Simulation summary

tetragonal InPd₂Dy₂ (space group P4/mbm)
functional: r2SCAN meta-GGA
450 nm reflectance: 49 %
550 nm reflectance: 47 %
633 nm reflectance: 51 %
650 nm reflectance: 53 %

monoclinic DyLi₂SbS₄ (space group P2/m)
functional: r2SCAN shifted to the HSE06 gap
n(0): 2.79
high-frequency dielectric constant ε_∞: 7.79
n(589 nm): 3.11
long-wavelength birefringence: 0.193
birefringence value (Δn) at λ = 589 nm: 0.293
optical absorption edge at 1 μm⁻¹ (direct transitions only): 2.50 eV

tetragonal Pd₆ZrSb (space group P4/mmm)
functional: r2SCAN meta-GGA
interband contribution to ε_2 at 0.5 eV: 25
interband contribution to ε_2 at 0.75 eV: 27
interband contribution to ε_2 at 1 eV: 30
interband contribution to ε_2 at 1.25 eV: 34
interband contribution to ε_2 at 1.5 eV: 32
interband contribution to ε_2 at 2 eV: 27

rhombohedral Al₂In₃P₄N (space group R3m)
functional: GFN1-xTB (tight binding)
softest optical mode frequency at q = 0 (negative if unstable): 33.71 cm^-1

monoclinic V₆Sc₄C₉ (space group Cm)
functional: r2SCAN meta-GGA
K_0: 214 GPa

Hf3Ti2Se7Te3 (space group P3m1), on the lattice of Hf3Zr2Se7Te3
functional: r2SCAN+rVV10
calculated band gap: 0.00 eV

monoclinic As₂Te₃ (021) (space group P2₁/c)
functional: r2SCAN+rVV10
surface energy γ: 0.33 J/m2

rhombohedral AlGa₄P₃As₂ (space group R3m), -3% biaxial strain in the (10-10) plane
functional: DFT (PBEsol)
softest optical mode frequency at q = 0 (negative if unstable): 43.08 cm^-1

triclinic RbC₂O₂ (space group P1̄), N replacing C (N(C)), 1 in 12
functional: r2SCAN meta-GGA
a-axis lattice constant: 4.528 Å
lattice constant b: 6.396 Å
cell parameter along the c axis: 6.215 Å
mean shortest interatomic distance from the doping site: 1.323 Å
change in average atomic volume: -0.005 %

orthorhombic Ru₂CeB₂ (010) (space group Fddd), top layer B, then CeRu₂
functional: r2SCAN meta-GGA
work function φ: 3.89 eV

PdPt2Te2 (space group P-1)
functional: r2SCAN meta-GGA
average volume of palladium atoms by Bader partitioning: 16.8 Å^3
average volume of platinum atoms by Bader partitioning: 20.4 Å^3
average volume of tellurium atoms by Bader partitioning: 21.6 Å^3

monoclinic In₂STe₂ (space group Cm), neutral In vacancy (V(In)), 35-atom cell
functional: DD-r2SCANH
net spin magnetization integrated over the cell: 1 μB
maximum local spin moment: 0.330 μB

orthorhombic PuBaRb₂O₅ (space group Immm)
functional: r2SCAN+U
volume per atom: 19.2 Å³/atom

triclinic BaBi₆O₂₀P₄ (space group P1̄), at 300 K
functional: r2SCAN meta-GGA
κ_L along a: 1.0 W m-1 K-1
lattice contribution to the b-axis thermal conductivity: 0.79 W m-1 K-1
κ_ph ∥ c: 0.86 W m-1 K-1

rhombohedral CO₂ (space group R3̄c)
functional: r2SCAN+D3(BJ)
remark: without LO-TO splitting
ω_max(Γ): 2408 cm^-1
experiment: CO2 (alpha-CO2 (cubic), Pa-3): highest zone-centre phonon = 2344 cm⁻¹ (film, 65 K, infrared transmission spectroscopy)

tetragonal Ag₃TeS₄ (space group I4̄2m)
functional: r2SCAN+rVV10
perceptual lightness L*: 65
CIELAB a*: -6
yellowness (b*): 2
colour coordinate C* (CIELAB): 6

triclinic C₁₈H₃₂N₄O₄ (space group P1̄)
functional: r2SCAN+rVV10
hole mass m_h at 4 degrees from [110]: 4.3 m_0
hole mass m_h at 8 degrees from [11̄0]: 27 m_0

monoclinic HgTl₂Br₈ (space group C2/m)
functional: r2SCAN+rVV10
m_e* along a: 0.28 m_0
effective electron mass in the b direction: 0.38 m_0
out-of-plane (⊥ ab) electron effective mass m*: 0.62 m_0

Fe2Rh3Si (space group Cmmm)
functional: r2SCAN meta-GGA
ρ_calc: 9.48 g cm⁻³

orthorhombic In₄PdEu (space group Cmcm)
functional: r2SCAN meta-GGA
remark: metallic, and in good metals electrons carry most of the heat
Pugh's ductility index (B/G): 2.11
compressional wave velocity: 3.46 km/s
shear sound velocity: 1.86 km/s
average sound velocity: 2.08 km/s
Debye temperature θ_D: 215 K
κ_L,min: 0.48 W m-1 K-1

tetragonal BiAl₂Sb (space group I4̄2d), C replacing Bi (C(Bi)), in the growth that favours it most
functional: r2SCAN+rVV10 with HSE06 band edges
energy of defect formation with the Fermi level at the gap centre: 1.65 eV

monoclinic BiTeO₃I (space group P2₁/c)
functional: HSE06 hybrid DFT
calculated smallest direct gap: 3.38 eV
calculated band-gap energy (incl. SOC): 2.83 eV
calculated smallest same-k valence-to-conduction gap with SOC: 2.88 eV

orthorhombic CuSr₂Si₃ (012) (space group Fmmm)
functional: r2SCAN meta-GGA
surface energy γ: 0.95 J/m2

Ba2GeO2S2 (space group P21/m)
functional: r2SCAN+SOC
spin splitting ΔE_VB: 0.00 meV
coefficient α of the SOC-induced valence-band spin splitting: 0.00 eV Å
SOC-induced conduction-band spin splitting: 0.00 meV
CB spin-splitting coefficient α: 0.00 eV Å